Task: give the experimental result for Fe2CrAl (Fm-3m, Z = 4, powder, synchrotron XRD).
Answer: unit cell volume 193.5 Å³

Task: give the experimental result for ReH12C6S3IO (P212121, Z = 4, 293 K, diffraction).
Answer: unit cell volume 1231 Å³

Q: What unit cell volume has been measured for CsU2P3O12 (P21/c, 72 atoms per cell, 100 K, diffraction)?
A: 1197 Å³.

Q: What unit cell volume has been measured for LiNO3 (G0_1 type, R-3c, hexagonal axes, Z = 6)?
A: 288.9 Å³.

Task: give the experimental result for C2S3N2 (Pnma, 28 atoms per cell, diffraction).
Answer: unit cell volume 565.5 Å³

Task: give the experimental result for RbEu3F10 (Fm-3m, Z = 8, diffraction).
Answer: unit cell volume 1661 Å³

Task: give the experimental result for Y2Fe14B (P42/mnm, Z = 4, diffraction).
Answer: unit cell volume 920.8 Å³

Task: give the experimental result for BiCuSeO (P4/nmm, 8 atoms per cell, 298 K).
Answer: unit cell volume 137 Å³

Task: give the experimental result for Sr2CuTeO6 (I4/m, Z = 2, powder XRD).
Answer: unit cell volume 249.8 Å³

Task: give the experimental result for Y (bcc, Im-3m, 2 atoms per cell, high-temperature form, above 1478 C).
Answer: unit cell volume 67.92 Å³

Q: What unit cell volume has been measured for MoTe2 (2H hexagonal, P63/mmc, Z = 2, powder, 300 K, X-ray pair distribution function refinement)?
A: 149.7 Å³.

Q: What unit cell volume has been measured for NaZr2P3O12 (NASICON type, R-3c, hexagonal axes, Z = 6, 295 K)?
A: 1534 Å³.

Q: What unit cell volume has been measured for DyGeAu (P63mc, 6 atoms per cell, diffraction)?
A: 122.8 Å³.

Task: give the experimental result for Mg3Nd (fcc, Fm-3m, 16 atoms per cell, beta' precipitate in Mg-Nd alloy).
Answer: unit cell volume 398.7 Å³

Task: give the experimental result for CuGd (CsCl type, Pm-3m, Z = 1, 298 K).
Answer: unit cell volume 42.91 Å³

Task: give the experimental result for NaF (NaCl type, Fm-3m, Z = 4, 298 K).
Answer: unit cell volume 99.38 Å³